Calculations on the point defect Zn_{Co} (next to 2 Co and 10 Cu) in Co2PtCu5 in Cmmm (substitution level 1/8) with HSEsol yield an average DOS within approximately ±0.4 eV of the Fermi level of 0.252 states/eV per atom, an electron spin polarization in an energy window around EF of -15.86 % and a maximum site-projected spin moment of 2.331 Bohr magnetons.
Calculations on ordered Sn0.5Ge0.5Pb2 in P-3m1 (external pressure of 1 GPa) with DFT (r2SCAN) yield an average DOS within approximately ±0.4 eV of the Fermi level of 0.244 states/eV per atom.
With BEEF-vdW, we obtain for Sn3Hf3C4Ge2 in Pmm2 an average DOS within approximately ±0.4 eV of the Fermi level of 0.294 states/eV per atom.
With optB88-vdW, we obtain for LaIrSiP in P4/nmm an average DOS within approximately ±0.4 eV of the Fermi level of 0.349 states/eV per atom.
Calculations on the point defect Zr_{Hf} (8-fold site) in Hf5In3 in P6_3/mcm (substitution level 1/20) with r²SCAN+SOC yield an average DOS within approximately ±0.4 eV of the Fermi level of 0.769 states/eV per atom.
Calculations on ScZr3Cu4 in I4/mmm (I4/mmm order with 42% unlike pairs) with GAM yield an average DOS within approximately ±0.4 eV of the Fermi level of 1.167 states/eV per atom.
Calculations on K substituting for Cs in CsAgCl3 in I4/mmm (1 in 6) with DFT-PBEsol yield an average DOS within approximately ±0.4 eV of the Fermi level of 0.214 states/eV per atom.
With hybrid DFT (HSE06), we obtain for Mg2Sn5S5Se2 in R3m (biaxially strained by -0.8% in the (10-10) plane) an average DOS within approximately ±0.4 eV of the Fermi level of 0.037 states/eV per atom.
Calculations on Ni6Ga4AlTl in I4/mmm with DFT (r2SCAN) yield an average DOS within approximately ±0.4 eV of the Fermi level of 0.419 states/eV per atom.
Calculations on AgAlSe2 (silver aluminum selenide) in Cm with mBEEF yield an average DOS within approximately ±0.4 eV of the Fermi level of 0.114 states/eV per atom.
Calculations on the neutral point defect Zn_{Au} (site 2 of 6) in SrAu10Zn2 in P-1 (26-atom host supercell) with DFT (LDA) yield an average DOS within approximately ±0.4 eV of the Fermi level of 0.278 states/eV per atom.
Calculations on LaMn2GeSi in I4mm (alternating spin-up and spin-down (100) planes) with mBEEF yield an average DOS within approximately ±0.4 eV of the Fermi level of 0.479 states/eV per atom and a maximum site-projected spin moment of 3.451 Bohr magnetons.
Calculations on Nb3Mn5Co3Zn in P3m1 with optB88-vdW yield an average DOS within approximately ±0.4 eV of the Fermi level of 1.188 states/eV per atom, an electron spin polarization in an energy window around EF of -3.11 % and a maximum site-projected spin moment of 0.671 Bohr magnetons.
With hybrid DFT (HSE06), we obtain for Hf2ZrPd4Ge2Si2 in Immm an average DOS within approximately ±0.4 eV of the Fermi level of 0.222 states/eV per atom.
Experiment gives Co3Sn2S2 (R-3m) an ordered moment of 0.3 μB (rhombohedral shandite, for Co, earlier transport measurements as cited). Calculations on Co3Sn2S2 in R-3m with DFT-PBEsol yield an average DOS within approximately ±0.4 eV of the Fermi level of 0.557 states/eV per atom, an electron spin polarization in an energy window around EF of 14.83 % and a maximum site-projected spin moment of 0.318 Bohr magnetons.
Calculations on Tl2PbSe3 in C2/m with DFT (r2SCAN) yield an average DOS within approximately ±0.4 eV of the Fermi level of 0.404 states/eV per atom.